| crystal | space group | case | experimental value | functional | remark | result |
|---|---|---|---|---|---|---|
| Pt2Tl2O7 | Fd-3m | at 300 K | - | r2SCAN | - | κ_lat 10 W/(m·K); lattice contribution to thermal conductivity in the isotopically pure limit 10 W/(m·K); lattice contribution to the thermal conductivity with 100 nm grains 5.1 W/(m·K); lattice thermal diffusivity 3.9 mm²/s; heat capacity at constant volume (C_v) 2.61 MJ/(m³ K); heat-capacity-weighted anharmonic linewidth (% of frequency) 1.0 |
| InPbCsCl6 | P312 | - | - | WC | - | conduction-band effective mass 1.39 m0 |
| SnGe2Sb2Te6 | R3m | - | - | HSE06 | - | theoretical band-gap energy 0.0 eV |
| Pt3YSi | I4mm | - | - | r2SCAN | metallic, and in good metals electrons carry most of the heat | Pugh's ratio B/G 2.78; compressional wave velocity 4.48 km/s; transverse elastic wave velocity v_t 2.21 km/s; average sound speed v_avg 2.48 km/s; Debye temperature 284 K; lower limit of lattice thermal conductivity 0.73 W/(m·K) |
| ZnGeTe2 | P4/mmm | - | - | PBEsol | - | volume per atom 24 Å³ per atom |
| cesium hexafluorotantalate(V) | R-3 | (14-50) facet | - | r2SCAN+rVV10 | - | surface energy 0.2 J m-2 |
| C6H7K2NO9S | P-1 | - | - | r2SCAN+rVV10 | - | electron effective mass m* along a direction tilted 4° from the reciprocal axis a* 6.3 m0; effective electron mass in the b direction 23 m0 |
| BaZrO3 | Imma | holes | - | r2SCAN + spin-orbit coupling | - | Seebeck coefficient at 600 K and a carrier concentration of 1e+18 cm⁻³ 818 μV K⁻¹; Seebeck coefficient at 600 K and a carrier concentration of 1e+19 cm⁻³ 620 μV K⁻¹; Seebeck coefficient at 600 K and a carrier concentration of 1e+20 cm⁻³ 422 μV K⁻¹; Seebeck coefficient at 600 K and a carrier concentration of 1e+21 cm⁻³ 226 μV K⁻¹ |
| Cd2Na14O9 | P-3 | - | - | r2SCAN | - | hull distance 2 meV atom⁻¹; cohesive energy 3.08 eV per atom; density ρ 3.12 g/cm^3 |
| MnFr2Br4 | P21/m | - | - | r2SCAN+U+rVV10 | - | mean Mn spin moment together with the spin it induces in its surroundings 5 μ_B |
| monolayer PbI2 on Nb2CS2 | - | - | - | r2SCAN+rVV10 | - | rigid work of separation 0.209 J m-2; interlayer spacing at the contact 3.52 Å; WF of the contact 5.89 eV; vacuum level with the sheet relative to that without it -0.166 eV |
| NaB2NbO6 | R-3 | - | - | r2SCAN | - | static k value 13 |
| WBO4 | I41/amd | - | - | r2SCAN+U | - | net spin moment 0.0 μB per atom |
| Co3Ru3Mo2 | Amm2 | Mo_Co⁰ (site 2 of 2), 32-atom cell | - | BEEF-vdW | - | near-Fermi-level density of states (DOS, window half-width ≈ 0.4 eV) 0.984 states/eV per atom |
| Ni2Sr3Ba5 | Ibam | - | - | r2SCAN | - | hull distance 73 meV atom⁻¹; cohesive energy 2.44 eV per atom; density ρ 3.58 g/cm^3 |
| MnLa2N4 | Pnma | j: 0.2, double counting: fixed, bands: r2scan, kelvin: 600 | - | r2SCAN+DMFT at 600 K with J = 0.2 eV and a fixed double counting | - | magnetic-ion share of the DMFT DOS at the gap edge where that share is smaller (0 if gapless or if a wide band sets the gap) 0.00 % |
| Co2Tl3LiCl8 | P-3m1 | - | - | r2SCAN+U+rVV10 | - | average Li Bader charge 0.92 e; average Tl Bader charge 0.79 e; average Co Bader charge 1.22 e; average Cl Bader charge -0.72 e |
| Mn2K3Br3Cl4 | Immm | - | - | r2SCAN+U+rVV10 shifted to the HSE06 gap | - | n(0) 1.74; ε_inf 3.01; refractive index at 589 nm 1.77; static electronic birefringence 0.029; birefringence Δn at 589 nm 0.034; Abbe's number 32 |
| LuCsTe2 | P63/mmc | (11-20) facet, 11.0 Å film | - | optB88-vdW | - | surface electron affinity χ 2.6 eV |
| C6H8O4 | P1 | at 3 GPa | C6H8O4 (P1): a = 4.558, b = 4.747, c = 8.15 Å (293 K, X-ray diffraction, on the paper's own axes) | r2SCAN+D3(BJ) | doubtful: the cell's symmetry or starting geometry may have kept it from a lower structure | unit-cell parameter a 4.195 Å; b-axis lattice constant 4.270 Å; c 7.810 Å; density ρ 1.756 g/cm^3; ΔV/V_0 -12.51 % |
| IrRb2CsO4 | I-4m2 | - | - | r2SCAN | - | maximum atom-resolved spin moment 0.784 μ_B |
| In4Cu2Ba14N7 | P2/m | - | - | r2SCAN+rVV10 | - | nearest-neighbour bond length d(Cu–N) 1.85 Å; nearest-neighbour bond length d(Ba–N) 2.41 Å; nearest-neighbour spacing d(In–In) 2.95 Å; nearest-neighbour spacing d(Ba–Ba) 3.58 Å |
| La3N2 | R-3m | - | - | r2SCAN+rVV10 | - | average La Bader charge 1.27 e; average N Bader charge -1.81 e |
| C12H10Br2O6 | P21/c | - | - | r2SCAN+rVV10 shifted to the HSE06 gap | - | refractive index along the a axis at 589 nm 1.68; RI at 589 nm (along b) 1.70; refractive index along c* at a wavelength of 589 nm 2.13 |
| HoSmS2Br2 | Pmm2 | - | - | r2SCAN+rVV10 | - | heat of formation -2.3 eV per atom |
| Zn16AgLa2 | R3m | - | - | r2SCAN | metallic, and in good metals electrons carry most of the heat | Pugh's ratio B/G 1.74; compressional wave velocity 4.51 km/s; transverse elastic wave velocity v_t 2.57 km/s; average sound speed v_avg 2.86 km/s; Debye temperature 334 K; lower limit of lattice thermal conductivity 0.83 W/(m·K) |
| GaAuY | C2/m | - | - | r2SCAN | - | Y 4d partial density of states at the Fermi level per eV per Y atom 0.51; Au 5d partial density of states at the Fermi level per eV per Au atom 0.063; Ga 4s partial density of states at the Fermi level per eV per Ga atom 0.024; Ga 4p partial density of states at the Fermi level per eV per Ga atom 0.30 |
| NiPt2Ge | P4/mmm | - | - | r2SCAN | - | nearest-neighbour bond length d(Pt–Ge) 2.68 Å; nearest-neighbour bond length d(Pt–Ni) 2.68 Å |
| Al4NP2As | Pm | - | - | PET-MAD-S 1.6 (machine-learned potential) | - | θ_D from the mean sound velocity 537.9 K |
| In3PdIrTi3 | P-6 | - | - | PBEsol+DMFT | - | highest long-lived on-site d-electron moment in the paramagnetic (PM) phase 0.217 μ_B; instantaneous d-shell moment (maximum over sites) 1.631 μ_B; mass enhancement m*/m 1.209 |
| GdBiTe | P4/nmm | - | - | r2SCAN | - | elastic shear modulus 33 GPa; Young modulus 84 GPa |
| HfO2 | Pca21 | Ti on Hf's site | - | HSE06 | the host may rearrange around Ti_Hf(+2) | (2+/+) thermodynamic transition level above the valence band edge 0.42 eV; (2+/+) thermodynamic transition level below the conduction band edge 5.66 eV |